Computed values

According to r2SCAN+rVV10, kesterite Ag2CdSnS4 has a shear modulus μ of 12 GPa and a Young's modulus of elasticity of 34 GPa.
At the r2SCAN+D4 level, TaMoTe4 [#31] shows a shear modulus μ of 21 GPa and a Young's modulus of elasticity of 54 GPa.
According to r²SCAN, La6Sn3O2 [#139] has a shear modulus μ of 31.6 GPa, a Young's modulus of elasticity of 81.0 GPa, a ν of 0.28, a density ρ of 6.30 g/cc, an inverse volume compressibility of 61.9 GPa and a universal elastic anisotropy index of 0.14.
At the r²SCAN level, alpha-titanium [#194] shows a shear modulus μ of 54 GPa and a Young's modulus of elasticity of 140 GPa. Experiment gives Ti (P63/mmc) a shear modulus of 44 GPa and a Young's modulus of 116 GPa (hcp).
At the r²SCAN level, VMoB2 [#38] shows a shear modulus μ of 225 GPa, a Young's modulus of elasticity of 542 GPa, a ν of 0.21, a density ρ of 7.25 g/cc, an inverse volume compressibility of 307 GPa and a universal elastic anisotropy index of 0.07.
According to r²SCAN, ZrVO4 [#13] has a shear modulus μ of 99 GPa and a Young's modulus of elasticity of 260 GPa.
At the r²SCAN level, MnPd2Ag [#139] shows a shear modulus μ of 46 GPa and a Young's modulus of elasticity of 124 GPa.
At the r²SCAN level, Ta4CoSi [#97] shows a shear modulus μ of 114 GPa, a Young's modulus of elasticity of 292 GPa, a ν of 0.29, a density ρ of 14.3 g/cc, an inverse volume compressibility of 228 GPa and a universal elastic anisotropy index of 0.06.
According to r²SCAN, Ca2Au2Zn15 [R-3m] has a shear modulus μ of 40.2 GPa, a Young's modulus of elasticity of 104 GPa, a ν of 0.29, a density ρ of 7.87 g/cc, an inverse volume compressibility of 84.4 GPa and a universal elastic anisotropy index of 0.27.
According to r2SCAN+rVV10, iron indium sulfide (FeIn2S4) [#121] has a shear modulus μ of 19.4 GPa, a Young's modulus of elasticity of 49.9 GPa, a ν of 0.29, a density ρ of 4.08 g/cc, an inverse volume compressibility of 38.7 GPa and a universal elastic anisotropy index of 1.7. As measured, FeIn2S4 (indite, Fd-3m) has a density of 4.59 g/cm³ (given as specific gravity).
According to r²SCAN, Cu12ZnGa3 [#123] has a shear modulus μ of 44.4 GPa, a Young's modulus of elasticity of 121 GPa, a ν of 0.36, a density ρ of 8.91 g/cc, an inverse volume compressibility of 149 GPa and a universal elastic anisotropy index of 3.9.
At the r²SCAN level, Hf3Ta3Bi2 [#155] shows a shear modulus μ of 23 GPa and a Young's modulus of elasticity of 65 GPa.
According to r2SCAN+rVV10, Y3Ag3ZrTe8 [#166] has a shear modulus μ of 16.1 GPa, a Young's modulus of elasticity of 43.4 GPa, a ν of 0.35, a density ρ of 6.26 g/cc, an inverse volume compressibility of 47.1 GPa and a universal elastic anisotropy index of 1.4.
At the r²SCAN level, CuAu2O4 [Fddd] shows a shear modulus μ of 31 GPa and a Young's modulus of elasticity of 84 GPa.
According to r²SCAN, Ti4C3N [I4/mmm] has a shear modulus μ of 211 GPa and a Young's modulus of elasticity of 504 GPa.
At the r²SCAN level, SrPtSn3 [#107] shows a shear modulus μ of 22 GPa and a Young's modulus of elasticity of 61 GPa.
At the r²SCAN level, Y6In2BO [Fm-3m] shows a shear modulus μ of 58.4 GPa, a Young's modulus of elasticity of 140 GPa, a ν of 0.20, a density ρ of 5.53 g/cc, an inverse volume compressibility of 76.5 GPa and a universal elastic anisotropy index of 0.00.
At the r²SCAN level, KGeON [#29] shows a shear modulus μ of 38 GPa and a Young's modulus of elasticity of 100 GPa.
At the r²SCAN level, AgCu2MnS4 [I-42m] shows a shear modulus μ of 14.7 GPa, a Young's modulus of elasticity of 41.4 GPa, a ν of 0.40, a density ρ of 4.58 g/cc, an inverse volume compressibility of 71.5 GPa and a universal elastic anisotropy index of 0.85.
At the r2SCAN+rVV10 level, C8H6BrCl3O [#2] shows a shear modulus μ of 4.5 GPa, a Young's modulus of elasticity of 11.9 GPa, a ν of 0.32, a density ρ of 2.07 g/cc, an inverse volume compressibility of 11.0 GPa and a universal elastic anisotropy index of 2.2.
At the r²SCAN level, La2RhPdP2O2 [P-4m2] shows a shear modulus μ of 43.0 GPa, a Young's modulus of elasticity of 113 GPa, a ν of 0.31, a density ρ of 6.78 g/cc, an inverse volume compressibility of 98.6 GPa and a universal elastic anisotropy index of 0.40.
According to r²SCAN, La2Cu2Sn3 [#63] has a shear modulus μ of 45.0 GPa, a Young's modulus of elasticity of 112 GPa, a ν of 0.24, a density ρ of 7.42 g/cc, an inverse volume compressibility of 72.6 GPa and a universal elastic anisotropy index of 0.18.
At the r²SCAN level, Y3PdAg2In3 [#189] shows a shear modulus μ of 39.9 GPa, a Young's modulus of elasticity of 103 GPa, a ν of 0.29, a density ρ of 7.59 g/cc, an inverse volume compressibility of 83.7 GPa and a universal elastic anisotropy index of 0.79.
According to r2SCAN+rVV10, Bi9Sb [#8] has a shear modulus μ of 16.6 GPa, a Young's modulus of elasticity of 42.9 GPa, a ν of 0.29, a density ρ of 9.47 g/cc, an inverse volume compressibility of 31.7 GPa and a universal elastic anisotropy index of 2.3.
According to r²SCAN, Fe7Sn8 [#10] has a shear modulus μ of 50.8 GPa, a Young's modulus of elasticity of 127 GPa, a ν of 0.25, a density ρ of 8.05 g/cc, an inverse volume compressibility of 83.6 GPa and a universal elastic anisotropy index of 0.36.
According to r²SCAN, SrCaRu2Si2 [P4mm] has a shear modulus μ of 40.7 GPa, a Young's modulus of elasticity of 97.7 GPa, a ν of 0.20, a density ρ of 4.98 g/cc, an inverse volume compressibility of 38.6 GPa and a universal elastic anisotropy index of 3.0.
At the r2SCAN+rVV10 level, Zr2TeSe2 [#71] shows a shear modulus μ of 42.2 GPa, a Young's modulus of elasticity of 104 GPa, a ν of 0.24, a density ρ of 6.26 g/cc, an inverse volume compressibility of 64.7 GPa and a universal elastic anisotropy index of 1.4.
At the r²SCAN level, MgBe2As2 [P-3m1] shows a shear modulus μ of 53 GPa and a Young's modulus of elasticity of 130 GPa.
At the r²SCAN level, YAgO [Cmce] shows a shear modulus μ of 27.8 GPa, a Young's modulus of elasticity of 74.7 GPa, a ν of 0.34, a density ρ of 6.41 g/cc, an inverse volume compressibility of 71.2 GPa and a universal elastic anisotropy index of 2.2.
According to r2SCAN+rVV10, Ca3Pm3TlGeN2 [#166] has a shear modulus μ of 58.1 GPa and a Young's modulus of elasticity of 138 GPa.
According to r²SCAN, CuVF6 [P-1] has a shear modulus μ of 27.0 GPa, a Young's modulus of elasticity of 62.2 GPa, a ν of 0.15, a density ρ of 3.91 g/cc, an inverse volume compressibility of 24.5 GPa and a universal elastic anisotropy index of 3.6.
At the r2SCAN+U level, Cu2NiAsO6 [#15] shows a shear modulus μ of 64.9 GPa, a Young's modulus of elasticity of 168 GPa, a ν of 0.30, a density ρ of 5.97 g/cc, an inverse volume compressibility of 129 GPa and a universal elastic anisotropy index of 1.5.